DFT results

Crystal; Symmetry; Case; Functional; Lowest optical phonon at the zone centre (negative if imaginary) [cm⁻¹]; Mean linear thermal expansion coefficient at 300 K [10⁻⁶/K]; Mean Grüneisen parameter at 300 K; Heat capacity at constant pressure at 300 K [J/(mol K)]; Entropy at 298.15 K [J/(mol K)]; experiment
α-MgSO₄; -; at 5 GPa; r2SCAN; 168.4; 8.745; 1.036; 92.82; 79.62; "MgSO4 (Cmcm) at ambient pressure: linear thermal expansion coefficient 12.5 10⁻⁶/K (300 K, neutron powder diffraction); MgSO4 (orthorhombic) at ambient pressure: standard entropy 91.6 J/(mol K) (298 K); MgSO4 (phase not stated) at ambient pressure: heat capacity 96.5 J/(mol K) (298 K)"
Pt1 Si1 Ta1; Pnma; -; PBEsol; 59.36; 7.942; 2.272; 70.02; 98.37; -